MoW2SiC4 [P3m1] by PBEsol => lowest zone-center optical phonon frequency (negative if imaginary) 35.21 cm⁻¹
AuPt2Zn [I-4m2] by r2SCAN (remark: doubtful: differences from other cells or methods may come from unequal k-meshes, smearings or other settings) => lowest zone-center optical phonon frequency (negative if imaginary) 86.52 cm⁻¹
RbCsO2 [Imm2] by PBEsol => lowest zone-center optical phonon frequency (negative if imaginary) 78.86 cm⁻¹, mean high-frequency relative permittivity 3.039, long-wavelength refractive index n_∞ averaged over polarisation directions 1.743
CoAgCuBr4 [I-4], +1.5% strain applied along the [110] axis by PBEsol => lowest zone-center optical phonon frequency (negative if imaginary) 35.40 cm⁻¹
HgCdMgTe3 [P-4m2] by PBEsol => lowest zone-center optical phonon frequency (negative if imaginary) 19.43 cm⁻¹
Al2CoMo [P4/mmm] by HISS (remark: not the ground state; doubtful) => lowest zone-center optical phonon frequency (negative if imaginary) 122.7 cm⁻¹
Cu2BaGeS3Se [P1], biaxial ε_∥ = +1%, (100) plane by PET-OMat-S (machine-learned potential) (remark: doubtful: this method may have relaxed the cell to another structure than the given one) => lowest zone-center optical phonon frequency (negative if imaginary) 31.50 cm⁻¹
Si7Ge9 [P3m1], +2.4% strain along the [0001] axis, no transverse cell relaxation by PBEsol => lowest zone-center optical phonon frequency (negative if imaginary) 36.99 cm⁻¹
ilmenite-type SnCaO3, (0001) in-plane biaxial strain of +2%, no out-of-plane cell relaxation by r2SCAN => lowest zone-center optical phonon frequency (negative if imaginary) 152.5 cm⁻¹, mean high-frequency relative permittivity 3.635, long-wavelength refractive index n_∞ averaged over polarisation directions 1.907, n_e − n_o -0.105
YCl [R-3m] by PET-OMAD-S (machine-learned potential) => lowest zone-center optical phonon frequency (negative if imaginary) 49.54 cm⁻¹
CoHfSrAs2 [I-4m2] by HSE06 => lowest zone-center optical phonon frequency (negative if imaginary) -554.1 cm⁻¹
GaIr2Sr2Ge [P4mm] by PET-OMAD-S (machine-learned potential) => lowest zone-center optical phonon frequency (negative if imaginary) 96.00 cm⁻¹
Ag2ZnGeS3Se [Cm] by HSE06 => lowest zone-center optical phonon frequency (negative if imaginary) 48.36 cm⁻¹
Sr2Ba2AsSbI2 [P2/m] by PBEsol => lowest zone-center optical phonon frequency (negative if imaginary) 24.62 cm⁻¹
chalcopyrite MgSiN2 [I-42d], at 20 GPa by PBEsol => lowest zone-center optical phonon frequency (negative if imaginary) 293.6 cm⁻¹, directionally averaged lattice thermal conductivity κ_L at 300 K 56.64 W/mK, κ_ph(300 K) perpendicular to the c axis 61.35 W/mK, κ_L,c(300 K) 47.23 W/mK, κ_l,avg (300 K, no isotope scattering) 59.33 W/mK [expt.: MgSiN2 (Pna21) at ambient pressure: thermal conductivity 21.9 W/(m K) (ceramic), thermal conductivity 23 W/(m K) (ceramic, 300 K), thermal conductivity 23 W/(m K) (polycrystal, 300 K)]
TiW2B2 [P4/mbm] by HSE06 => lowest zone-center optical phonon frequency (negative if imaginary) 143.3 cm⁻¹
AlZnHf2 [Pmmm] by PBEsol => lowest zone-center optical phonon frequency (negative if imaginary) 87.61 cm⁻¹
CuAgIrTi [F-43m] by PET-OMAD-S (machine-learned potential) => lowest zone-center optical phonon frequency (negative if imaginary) 124.7 cm⁻¹
Co4NbTa3Ge4 [P-43m], +1% strain applied along the [110] axis by HSE12 => lowest zone-center optical phonon frequency (negative if imaginary) 119.4 cm⁻¹
BiAl2Se [R-3m] by PBEsol => lowest zone-center optical phonon frequency (negative if imaginary) 77.42 cm⁻¹
Co2NiSi2 [P3m1] by PBEsol => lowest zone-center optical phonon frequency (negative if imaginary) 125.6 cm⁻¹, phonon-limited basal-plane resistivity at 300 K 13.88 μΩ-cm, phonon-induced electrical resistivity in the c direction at 300 K 26.20 μΩ-cm, electron-phonon mass enhancement parameter λ 0.271, 300 K electron mean free path 6.880 nm
Pb3MgS2Se2 [R3m] by r2SCAN => lowest zone-center optical phonon frequency (negative if imaginary) 36.50 cm⁻¹
RbBrF2 [R-3m], (0001) in-plane biaxial strain of -2.25%, no out-of-plane cell relaxation by vdW-DF-cx => lowest zone-center optical phonon frequency (negative if imaginary) 90.31 cm⁻¹
ZnCdMgO3 [P-3m1] by HISS => lowest zone-center optical phonon frequency (negative if imaginary) 62.29 cm⁻¹
RhGeO4 [Cmmm], +2% strain applied along the [010] axis by r2SCAN => lowest zone-center optical phonon frequency (negative if imaginary) 142.6 cm⁻¹
Pb4CdSe5 [I4/mmm] by r2SCAN => lowest zone-center optical phonon frequency (negative if imaginary) -50.39 cm⁻¹
Ti3Pt3Ge2Sn [I-4m2] by PBEsol => lowest zone-center optical phonon frequency (negative if imaginary) 80.61 cm⁻¹
Mg3CdSSeTe2 [Cm] by PET-MAD-S 1.6 (machine-learned potential) => lowest zone-center optical phonon frequency (negative if imaginary) 59.78 cm⁻¹
Cu2AlSi2 [P-3m1] by HISS => lowest zone-center optical phonon frequency (negative if imaginary) -77.97 cm⁻¹
TiGe [P-6m2] by HSE06 => lowest zone-center optical phonon frequency (negative if imaginary) -52.83 cm⁻¹
PbMgS2 [C2/m] by PET-OMAD-S (machine-learned potential) => lowest zone-center optical phonon frequency (negative if imaginary) 37.23 cm⁻¹
Li2TlGaTe4 [I-4], -1% uniaxial strain along [001] by PBEsol => lowest zone-center optical phonon frequency (negative if imaginary) 34.66 cm⁻¹